Calculated properties

| Crystal | Symmetry | Case | Method | Remark | Result | lab value |
|---|---|---|---|---|---|---|
| Li10B14O25Cl2 | No. 196 | - | r2SCAN | - | dν/dP of the highest-wavenumber mode 6.7 cm-1/GPa; mode gamma of the highest-energy phonon 0.52; min. Grüneisen γ (modes ≥ 50 cm-1) 0.05; B 107 GPa | - |
| VFeIr2 | No. 123 | - | r2SCAN | - | σ_abs/V for a small spherical nanoparticle in water at λ = 400–700 nm 7.1 μm²/μm³; σ_abs/V for a small spherical nanoparticle in water at λ = 700–1350 nm 3.2 μm²/μm³ | - |
| V2GaS4 | I41/amd | - | r2SCAN | - | net spin moment 0.00 Bohr magnetons per atom | - |
| LiScAu6 | Fm-3m | - | r2SCAN | - | atomic volume 17.3 Å3/atom | - |
| interface between TiC and ZnS(001) | - | - | r2SCAN | - | interface energy per unit area -0.08 J/m² | - |
| thorium monosulfide (ThS) | No. 225 | - | r2SCAN | - | atomic volume 23.4 Å3/atom | volume = 22.80 Å³/atom (diffraction) |
| RuLiO3 | No. 47 | - | PBEsol+DMFT | - | largest long-lived d-shell local moment in the paramagnetic state 0.964 μB; largest instantaneous d-shell moment m_inst 1.880 μB; quasiparticle mass renormalisation 2.337 | - |
| CaAsO2I | No. 11 | - | r2SCAN shifted to the HSE06 gap | - | refractive index n (λ → ∞) 2.07; optical dielectric constant 4.29; real refractive index (589 nm) 2.14; birefringence in the long-wavelength limit 0.104; Δn at 589 nm 0.123; reciprocal dispersive power 23 | - |
| CrFe2 | I4/mmm | - | r2SCAN | - | average Bader charge of Cr 0.37 e; average Bader charge of Fe -0.19 e | - |
| ThCr2Si2 | I4/mmm | (103) surface | r2SCAN | - | E_vac − EF 3.84 eV | - |
| Ba5In2Al2IrO13Cl (11-20) surface | No. 194 | terminated by 4 O, with Ba5In2Al2IrO5Cl beneath | r2SCAN | - | mean of the two principal surface stresses (tension positive) 0.7 N/m | - |
| double perovskite Ca2AlTaO6 | - | - | r2SCAN | - | elastic stiffness constant C44 133 GPa; elastic stiffness constant C55 121 GPa; elastic stiffness constant C66 101 GPa; elastic stiffness constant C15 5.3 GPa; elastic stiffness constant C25 4.0 GPa; elastic stiffness constant C35 -6.3 GPa | - |
| RuWO5 | No. 51 | - | r2SCAN | - | a 6.874 Å; lattice constant b 3.731 Å; c lattice constant 6.209 Å | - |
| ilmenite-type CuVO3 | No. 148 | substitutional In on the vanadium site (In_V) | r2SCAN, against HSE06's band edges | - | deepest defect transition level, from the nearer of the VBM and CBM 0.31 eV | - |
| AgHf4N3 | No. 166 | - | r2SCAN | - | elastic stiffness constant C11 381 GPa; elastic stiffness constant C12 108 GPa; elastic stiffness constant C13 126 GPa; elastic stiffness constant C33 304 GPa; elastic stiffness constant C44 97.1 GPa; elastic stiffness constant C14 -30.5 GPa | - |
| Pr2ZnGeO6 | No. 148 | - | r2SCAN | - | energy spacing of the two uppermost valence bands 0.00 eV | - |
| Gd4Ru6O19 | I23 | - | r2SCAN | - | mass per unit volume 7.55 g/cc | - |
| Sc3AuAl3Sn2 | P-62m | - | r2SCAN | - | ρλ along the worst axis 26.5 ×10⁻¹⁶ Ω m² | - |
| TbH2Br | R-3m | at 600 K | r2SCAN+rVV10 | - | lattice thermal conductivity 3.8 W/mK; κL (isotopically pure) 3.8 W/mK; lattice contribution to the thermal conductivity with 100 nm grains 3.1 W/mK; phonon thermal diffusivity Dph 1.8 mm²/s; CV 2.14 MJ/(m³ K); anharmonic linewidth/frequency (heat-capacity-weighted, %) 5.2 | - |
| AcGaOS2 | No. 57 | - | r2SCAN | - | n(Ac 5f) per atom summed over filled states 0.5; occupied Ac 5f band centre relative to the VBM -3.21 eV; n(O 2p) per atom summed over filled states 4.8; occupied O 2p band centre relative to the VBM -3.94 eV; n(S 3p) per atom summed over filled states 4.6; occupied S 3p band centre relative to the VBM -2.01 eV | - |
| CaMg2Te3 | No. 63 | - | HSEsol | - | computed energy gap 2.13 eV | - |
| Sr2Ag7Al3 | No. 10 | - | r2SCAN | - | absorptive part of the interband relative permittivity at 3 eV 7.3; absorptive part of the interband relative permittivity at 5 eV 4.6 | - |
| SrYAgSTe2 | Cmcm | (010) surface, 14.3 Å film | HISS | doubtful: it includes the strain energy of another functional's geometry | surface energy per unit area 0.54 J/m² | - |
| Ba13Sn8Si6As22 | No. 121 | - | HSE06 | - | computed energy gap 1.18 eV | - |